DFT results

- Ca3GeO (Imma, #74): DFT-PBEsol cell volume per atom 20 Å³ per atom; vs lab value: Ca3GeO (Pm-3m): volume 21.14 Å³/atom (diffraction)